Crystal  Symmetry  Case  Theory  Remark  Result
Ba1 Cs2 O8 Rb2 Sr1 Th2  No. 12  -  DFT-r2SCAN  -  G 34 GPa; E 86 GPa
Co3 O8 Te1  No. 15  -  r2SCAN+U+rVV10  -  net magnetic moment μ 0.08 μB per atom
rubidium platinum oxide (Rb₄PtO₄)  No. 12  -  DFT-r2SCAN  -  atomic volume 21.2 Å^3/atom
Sc8C2O  C2/m  -  DFT-r2SCAN  -  Drude plasma frequency 1.41 eV; square root of the mean-square Fermi velocity 1.91 ×10⁵ m/s; λ × ρ0 51.4 ×10⁻¹⁶ Ω m²; plasma frequency along the direction where it is lowest 0.58 eV; maximum plasma energy ħω_p 2.10 eV; ρλ product along the best axis 24.3 ×10⁻¹⁶ Ω m²
potassium aluminum arsenide (K₃Al₂As₃)  No. 11  O on the As site (O_As), site 2e at 0.67 0.25 0.26, in the growth that favours it most  r2SCAN+rVV10 with HSE06 band edges  further charges may be stable  formation energy for EF in the middle of the band gap 0.92 eV
8H-ZnS  P63mc  -  a hybrid's calculation of manganese's light (HSE06 ΔSCF on r2SCAN+U's structure, scaled to measurement)  -  emission energy Eem of Mn²⁺ 2.1 eV
sodium cobalt oxide (NaCoO₂)  No. 186  -  r2SCAN+U  -  bulk elastic modulus 157 GPa
Ta-Nb-Rh compound Ta₂NbRh₉  No. 123  neutral Ta vacancy (V_Ta), Ta-rich  DFT-r2SCAN  -  formation enthalpy 4.60 eV
Mn-Pd-Au compound Mn₂Pd₂Au₅  No. 9  -  DFT-r2SCAN  -  atomic volume 16.4 Å^3/atom
CaCuAl6  P4/mmm  -  DFT-r2SCAN  -  phonon-limited in-plane resistivity ρab at 300 K 10.14 micro-ohm cm; phonon-limited electrical resistivity ρc at 300 K 17.55 micro-ohm cm; electron-phonon interaction constant lambda 0.218; electron MFP at 300 K 20.49 nm
Bi1 Br1 Mo1 O4  No. 12  -  r2SCAN shifted to the HSE06 gap+SOC  -  real part of the refractive index for E ∥ b at 589 nm 2.17; refractive index along the c axis at 589 nm 2.33; RI (589 nm, ⊥ bc plane) 2.44
monoclinic MoO₂(101̄)/cubic BN(110) Schottky contact  -  -  r2SCAN+rVV10 with HSE06 band edges  this method failed a lab check: a barrier's change between two metals on one substrate  electron Schottky barrier 4.22 eV; hole Schottky barrier 1.57 eV
Ca-Mg-Pt compound CaMg₂Pt₂  No. 139  -  DFT-r2SCAN  -  average Ca Bader charge 1.46 e; average Mg Bader charge 1.53 e; average Pt Bader charge -2.26 e
Sc-Pt-Au compound Sc₂PtAu  No. 123  -  DFT-r2SCAN  -  elastic tensor component C11 178 GPa; elastic tensor component C12 108 GPa; elastic tensor component C13 110 GPa; elastic tensor component C33 171 GPa; elastic tensor component C44 51.2 GPa; elastic tensor component C66 48.6 GPa
yttrium carbodiimide (Y₂(CN₂)₃)  No. 167  -  DFT-r2SCAN  -  √⟨u²⟩ per Cartesian component for Y at 298 K 0.091 Å; √⟨u²⟩ per Cartesian component for C at 298 K 0.106 Å; √⟨u²⟩ per Cartesian component for N at 298 K 0.122 Å
Ge₁₇As₈Te₃₀Se₄₅ glass (at.%)  -  -  r2SCAN with HSE06's shift  a learned potential made the glass  index of refraction at 1550 nm 3.031